Calculated properties

Stillinger-Weber (force field) predicts that zinc-blende ZnSe in F-43m (-0.75% biaxial strain in the (001) plane) has a V/N of 22.6 Å3/atom. As measured, unstrained ZnSe (F-43m) has a volume of 22.76 Å³/atom (diffraction).
r²SCAN predicts that AlGa4FeSc in P4/mmm has a V/N of 16.2 Å3/atom.
GGA-PBE predicts that NbSiAs in P4/nmm (-3.6% biaxial strain in the (001) plane) has a V/N of 15.5 Å3/atom. In the lab, unstrained NbSiAs (P4/nmm) shows a volume of 16.04 Å³/atom (diffraction).
r2SCAN+D3(BJ) gives rock-salt KBr in Fm-3m a V/N of 34.9 Å3/atom. In the lab, it shows a volume of 35.69 Å³/atom (diffraction).
GGA-PBEsol predicts that AgCs2I7 in I4/mmm has a V/N of 44.1 Å3/atom.
r²SCAN gives CdSeO3 in R-3c a V/N of 14.5 Å3/atom. Measurements on CdSeO3 (Pnma) find a volume of 13.43 Å³/atom (298 K, diffraction).
GGA-PBEsol gives antifluorite lithium sulfide in Fm-3m a V/N of 15.1 Å3/atom. In the lab, it shows a volume of 15.62 Å³/atom (diffraction).
PET-OMat-S (machine-learned potential) predicts that Mg3Se2Te in P3m1 (+0.75% biaxial strain in the (0001) plane) has a V/N of 29.6 Å3/atom.
r²SCAN gives CuMgAs in R3 a V/N of 18.8 Å3/atom. As measured, CuMgAs (P4/nmm) has a volume of 16.31 Å³/atom (diffraction).
r²SCAN predicts that Fe23B3C3 in R3m has a V/N of 10.3 Å3/atom.
r²SCAN gives RuCs2O3 in P-62c a V/N of 27.5 Å3/atom.
r2SCAN+rVV10 gives InCa2N in Cmcm a V/N of 21.6 Å3/atom. Experimentally, it has a volume of 22.16 Å³/atom (diffraction).
GGA-PBEsol gives body-centered cubic tantalum (+2% biaxial strain in the (001) plane) a V/N of 18.0 Å3/atom. In the lab, unstrained Ta (Im-3m) shows a volume of 18.01 Å³/atom (diffraction).
HSE gives MoCrAl2O6 in R3 a V/N of 9.5 Å3/atom.
r²SCAN gives Al2BaKSi2 in P-3m1 a V/N of 28.1 Å3/atom.
GGA-PBE predicts that GaEu in C2/m has a V/N of 26.0 Å3/atom. When GaEu (P-1) is measured, the volume is 27.53 Å³/atom (diffraction).
PET-OMAD-S (machine-learned potential) gives zinc-blende cadmium selenide (-1% biaxial strain in the (001) plane) a V/N of 28.0 Å3/atom. As measured, unstrained CdSe (P63mc) has a volume of 28.05 Å³/atom (diffraction).
r²SCAN predicts that Pt7Yb2Rb2 in P-3m1 has a V/N of 23.0 Å3/atom.
r2SCAN+U predicts that CaFeO3 (calcium ferrate(IV)) in R-3c has a V/N of 10.7 Å3/atom.
GGA-PBEsol gives cubic rubidium telluride (-2% uniaxial strain along [001]) a V/N of 49.5 Å3/atom.
r2SCAN+rVV10 predicts that Al2PtRb2S5 in Imm2 has a V/N of 24.9 Å3/atom.
r2SCAN+rVV10 predicts that alpha-rhombohedral boron (-1% biaxial strain in the (0001) plane) has a V/N of 7.1 Å3/atom. As measured, unstrained B (R-3m) has a volume of 7.32 Å³/atom (diffraction).
r²SCAN predicts that Th2TcAl3 in R-3m has a V/N of 20.4 Å3/atom.
r²SCAN predicts that AlB2-type scandium diboride in P6/mmm (at 20 GPa) has a V/N of 9.3 Å3/atom. In experiments on ScB2 (P6/mmm) at ambient pressure, the volume is 10.08 Å³/atom (diffraction).
PBE+D3(BJ) predicts that CdPTe3 in C2/m (-2.25% uniaxial strain along [100]) has a V/N of 29.6 Å3/atom.
r²SCAN predicts that Eu2TiO4 in I4/mmm has a V/N of 13.3 Å3/atom.
r2SCAN+rVV10 predicts that RbSb2 in C2/m has a V/N of 40.0 Å3/atom.
GGA-PBEsol predicts that TiSi3C4 in P-4m2 (-2% biaxial strain in the (001) plane) has a V/N of 10.7 Å3/atom.
GGA-PBEsol predicts that ordered Ga0.5Al0.5P in P-4m2 (+2% biaxial strain in the (001) plane) has a V/N of 20.7 Å3/atom.
optB88-vdW predicts that rock-salt tin arsenide (at 1.5 GPa) has a V/N of 24.9 Å3/atom.
r2SCAN+U predicts that WTaCo2O8 in P2 has a V/N of 10.9 Å3/atom.
DFT-LDA gives RhAg in P4/mmm (remark: doubtful) a V/N of 14.7 Å3/atom.